Crystal & Space group & Case & expt. & Method & Remark & Result \\
\hline
rhombohedral Na2Sr2NI3 & R-3m & - & - & r2SCAN & - & average volume per atom 29.5 Å³/atom \\
orthorhombic LaBiO2Te & Pnma & - & - & r²SCAN+rVV10 & - & density 8.04 g/cm3; atomisation energy per atom 5.17 eV atom⁻¹ \\
monoclinic KNbBr6 & Cm & - & - & r²SCAN+rVV10 & - & average volume per atom 33.6 Å³/atom \\
orthorhombic HgF·H2O & Cmmm & - & - & r²SCAN+D4 & - & formation energy from the elements -1.10 eV atom⁻¹ \\
Ta & Im-3m & - & volume 18.06 Å³/atom (diffraction) & LAK & - & average volume per atom 19.0 Å³/atom \\
hexagonal Au2AgSn & P-6m2 & - & - & PBEsol & - & frequency of the lowest Γ-point optical mode (negative values denote imaginary frequencies) 77.61 cm⁻¹ \\
orthorhombic Ag3Ni2F7 & Amm2 & - & - & r²SCAN+U & - & energetic preference for ferromagnetism over the lowest-lying alternative ordering -7 meV per magnetic atom \\
rhombohedral LaAlO3 & R-3c & at 12 GPa & LaAlO3 (R-3c) at ambient pressure: volume 11.05 Å³/atom (diffraction) & r2SCAN & - & average volume per atom 10.3 Å³/atom \\
In2GaSe4 & P3m1 & sheet, 1 layer & - & optB88-vdW & - & cleavage energy 0.29 J/m² \\
rhombohedral K2NaCu3As2 & R-3m & temperature: 600, bands: hse06, doping: 20 & - & Boltzmann transport at a constant relaxation time (r²SCAN's bands fitted to HSE06's, with spin-orbit coupling) & - & p-type Seebeck coefficient S (CRTA, p = 10²⁰ cm⁻³, T = 600 K) 394 μV K⁻¹; hole conductivity effective mass m*_c (p = 10²⁰ cm⁻³, T = 600 K) 1.75 m_0; Fermi surface complexity factor at 600 K for a hole concentration of 10²⁰ cm⁻³ 4.8; p-type PF_max (600 K, τ = 10 fs) 60.2 μW/(cm K²); doping-optimized p-type power factor along the most favorable axis at 600 K for a 10 fs scattering time 95.2 μW/(cm K²); p-type PF_best/PF_worst at 600 K and the optimal doping for the best axis 2.2 \\
orthorhombic Rb2NaAg2O4 & Cmcm & - & - & r2SCAN & - & magnetic moment 0.00 μ_B/atom \\
tetragonal MgSnN2 & I-42d & - & - & an optimally tuned hybrid (PBE-based, with a spin-orbit correction) & - & calculated E_g,dir − E_g,fund (OT hybrid functional) 0.00 eV \\
Cd- and Sb-doped GeSi (6% Si, [Cd] = 10^18 cm⁻³, [Sb] = 10^19.8 cm⁻³) grown at 900 °C & - & - & - & VASP (PBEsol with hybrid band edges) & - & log10 of the p-type carrier density in 1/cm³ 6.239; common logarithm of the compensating charge per cubic centimetre 19.8; dopant supersaturation 0.220 eV \\
tetragonal CaMgS2 & P4/mmm & - & - & r2SCAN & - & average volume per atom 20.6 Å³/atom \\
rhombohedral CaCSe3 & R-3c & - & - & MACE-MPA-0 (machine-learned potential) & doubtful: it relaxed to a cell whose proportions differ from the given one's by over 8% & frequency of the lowest Γ-point optical mode (negative values denote imaginary frequencies) -60.95 cm⁻¹ \\
trigonal TaTiC & P3m1 & constrained to the TaVC lattice & - & PBEsol & - & bulk resistivity × MFP, basal plane 7.614 10⁻¹⁶ Ω m²; ρ × λ parallel to the c axis 8.982 10⁻¹⁶ Ω m² \\